- CsCuClI in Cmcm, orthorhombic: r²SCAN mean electronic relative permittivity 3.646, long-wavelength refractive index (mean over directions) 1.909
- Ba4SbICl4 in Cm, monoclinic: PBEsol (remark: doubtful: differences from other cells or methods may come from unequal k-meshes, smearings or other settings) mean electronic relative permittivity 4.368
- LuRhF6 in R-3: N12 mean electronic relative permittivity 2.660, long-wavelength refractive index (mean over directions) 1.631, birefringence (extraordinary less ordinary index) 0.049
- Sr2ZrPbO6 in Pmma, orthorhombic: PBEsol mean electronic relative permittivity 5.147, long-wavelength refractive index (mean over directions) 2.269
- RaCaBr4 in C2/m, monoclinic: r2SCAN+D4 mean electronic relative permittivity 3.197, long-wavelength refractive index (mean over directions) 1.788
- Al3BN4 in P-43m: LDA mean electronic relative permittivity 4.793, long-wavelength refractive index (mean over directions) 2.189, birefringence (extraordinary less ordinary index) 0.000
- GeO2 in P21/c, monoclinic, lattice fixed to that of TiO2: PBEsol (remark: doubtful) mean electronic relative permittivity 5.038, long-wavelength refractive index (mean over directions) 2.245 [measured: unstrained GeO2 (P42/mnm): electronic permittivity = 4.4 (along c); unstrained GeO2 (quartz, P3121): refractive index = 1.735]
- CaMg5P4 in P-3m1, trigonal, +2.4% equibiaxial strain in (0001): LDA mean electronic relative permittivity 8.908, long-wavelength refractive index (mean over directions) 2.985, birefringence (extraordinary less ordinary index) 0.074
- ordered In0.8Ga0.2P in I-4, tetragonal: PBEsol (remark: doubtful) mean electronic relative permittivity 11.35, long-wavelength refractive index (mean over directions) 3.369
- Ba2GaVO6 in Fm-3m, cubic: AK13 mean electronic relative permittivity 5.792, long-wavelength refractive index (mean over directions) 2.407, birefringence (extraordinary less ordinary index) 0.000
- NaAlPoTe in Ima2, orthorhombic: r²SCAN mean electronic relative permittivity 7.209, long-wavelength refractive index (mean over directions) 2.685
- Ag2VPO6 in C2/m, monoclinic, external pressure of 8 GPa: r2SCAN+D3(BJ)-ATM mean electronic relative permittivity 4.982, long-wavelength refractive index (mean over directions) 2.232